Calculated properties

We ran r2SCAN on Ba₂Ga₂Al [C2/m] and found that its K0 is 31 GPa. We ran r2SCAN on Sb₂O₃ [Pccn] and found that its K0 is 24 GPa. As measured, it has a bulk modulus of 40 GPa (orthorhombic beta (valentinite), powder, 300 K, synchrotron XRD in diamond anvil cell). When Ba₄Zn₃F₁₄ [P-62m] is calculated with r2SCAN, the K0 is 70 GPa. When Mg2Pt6B [P4/mmm] is calculated with r2SCAN, the K0 is 197 GPa. We ran PBEsol on NaSbO2 [C2/c] and found that its K0 is 41 GPa. We ran HSE06 on SrNiSi [P4/nmm] and found that its K0 is 26 GPa. When Fe₃Rh₂Pd₃ [Pmmm] is calculated with r2SCAN, the K0 is 191 GPa. When HfNbZn4 [F-43m] is calculated with r2SCAN, the K0 is 136 GPa. We ran r2SCAN+U on Ba₂FeO₃F [P4/nmm] and found that its K0 is 94 GPa. When MgB₂C₂ [Pnnm] is calculated with r2SCAN+rVV10, the K0 is 148 GPa. When Mg2SbN [P63/mmc] is calculated with r2SCAN, the K0 is 80 GPa. We ran PBEsol on Cr2NiAu3Pd2 [Fmmm] and found that its K0 is 178 GPa. When Ba₃Sn₂VO₉ [C2/m] is calculated with r2SCAN+U, the K0 is 160 GPa. We ran r2SCAN on AgMg(SO₄)₂ [P2₁/c] and found that its K0 is 62 GPa. We ran r2SCAN+rVV10 on TlHgCl₃ [Pnma] and found that its K0 is 21 GPa. We ran HISS on Nb₂BP [P6₃/mmc] and found that its K0 is 237 GPa. When KPO₂F₂ [Pnma] is calculated with r2SCAN, the K0 is 20 GPa. When PbCu₂O₄ [I4₁/a] is calculated with r2SCAN, the K0 is 151 GPa. We ran r2SCAN on Mg8AgAu2 [Immm] and found that its K0 is 60 GPa. We ran rVV10 on TiSn3Te3S5 [Pm] and found that its K0 is 28 GPa. When CaCuAgIn [F-43m] is calculated with HSE06, the K0 is 57 GPa. We ran HSE06 on Zr₂RuCo₃ [R-3m] and found that its K0 is 210 GPa. When CHKN₄O [P2₁/c] is calculated with r2SCAN+rVV10, the K0 is 17 GPa. We ran r2SCAN on Y2Ni3ZnGa4 [P-4m2] and found that its K0 is 113 GPa. When HfTaB₂C [R3m] is calculated with r2SCAN, the K0 is 284 GPa. We ran r2SCAN on Kurrol's salt (NaPO₃) [P2₁/c] and found that its K0 is 41 GPa. We ran r2SCAN+rVV10 on CaSn₂N₂ [R-3m] and found that its K0 is 46 GPa. We ran PET-OMAD-S (machine-learned potential) on InGa₂B₂As₅ [R3m] and found that its K0 is 76 GPa. When ordered K₀.₅Na₀.₅MgAs [P4mm] is calculated with PBEsol, the K0 is 31 GPa. When FeCo5Ga4 [P4/mmm] is calculated with r2SCAN, the K0 is 186 GPa. When WV₃S₆Te₂ [P3m1] is calculated with rVV10, the K0 is 49 GPa. When V₂MoNi [P4/mmm] is calculated with PET-OMat-S (machine-learned potential), the K0 is 197 GPa.